tetragonal intermetallic LuMo<sub>5</sub> in P4/mmm, +0.5% uniaxial strain along [100]
functional: PET-OMAD-S (machine-learned potential)
remark: without LO-TO splitting
highest zone-center phonon: 251 cm⁻¹

hexagonal Ca<sub>3</sub>As<sub>2</sub>P in P-62m
functional: r²SCAN
remark: without LO-TO splitting
highest zone-center phonon: 408 cm⁻¹

monoclinic WPS<sub>5</sub> in C2/c
functional: PET-MAD-S 1.6 (machine-learned potential)
remark: without LO-TO splitting
highest zone-center phonon: 527 cm⁻¹

monoclinic intermetallic NiPt<sub>5</sub>Cu<sub>4</sub>Ga<sub>2</sub> in C2/m
functional: GGA-PBEsol
remark: without LO-TO splitting
highest zone-center phonon: 242 cm⁻¹

tetragonal intermetallic Ti<sub>4</sub>Mo in I4/m
functional: GGA-PBEsol
remark: without LO-TO splitting
highest zone-center phonon: 264 cm⁻¹

TaNb3C4 in Pm-3m
functional: r²SCAN
remark: without LO-TO splitting
highest zone-center phonon: 588 cm⁻¹

tetragonal intermetallic Co<sub>2</sub>PdPt<sub>5</sub> in I4/mmm, +2.4% uniaxial strain along [001]
functional: GGA-PBEsol
remark: without LO-TO splitting
highest zone-center phonon: 237 cm⁻¹

scheelite-type zirconium germanate, +1.6% biaxial strain in the (100) plane, other dimensions held
functional: PET-OMAD-S (machine-learned potential)
remark: without LO-TO splitting
highest zone-center phonon: 733 cm⁻¹
observed: unstrained ZrGeO4 (I41/a): highest zone-centre phonon = 802 cm⁻¹ (powder, Raman spectroscopy)

Ta5Sb4 in I4/m
functional: r²SCAN
remark: without LO-TO splitting
highest zone-center phonon: 211 cm⁻¹

HgHfCl6 in R-3, +4.5% uniaxial strain along [0001]
functional: GGA-PBEsol
remark: without LO-TO splitting
highest zone-center phonon: 331 cm⁻¹

rhombohedral rubidium chromium fluoride RbCrF<sub>6</sub> in R-3
functional: HSEsol
remark: without LO-TO splitting
highest zone-center phonon: 697 cm⁻¹

orthorhombic calcium cadmium phosphide Ca<sub>2</sub>CdP<sub>2</sub> in Cmc2<sub>1</sub>
functional: r²SCAN
remark: without LO-TO splitting
highest zone-center phonon: 295 cm⁻¹